Laboratory data

RbC2N7O6 (P-1, Z = 2, 100 K, diffraction) was studied experimentally, and its unit-cell volume equals 423.8 Å³.

As measured, NdNi4B (P6/mmm, Z = 2, diffraction) is found to have a unit-cell volume of 152.9 Å³.

NdFe3B4O12 (R32, hexagonal axes, 60 atoms per cell, diffraction) was studied experimentally, and its unit-cell volume equals 604.2 Å³.

As measured, SrAl2H2 (P-3m1, Z = 1, diffraction) is found to have a unit-cell volume of 83.73 Å³.

AgH3C3N2 (Pbca, Z = 8, 293 K, diffraction) was studied experimentally, and its unit-cell volume equals 830.8 Å³.

FeP4O11 (P-1, Z = 4, 293 K, diffraction) was studied experimentally, and its unit-cell volume equals 811.2 Å³.

As measured, Hf2S (anti-2Ha-NbS2 type, P63/mmc, 6 atoms per cell) is found to have a unit-cell volume of 116 Å³.

As measured, Hf3Mn2Ga6 (Pmmn, 22 atoms per cell, diffraction) is found to have a unit-cell volume of 360.3 Å³.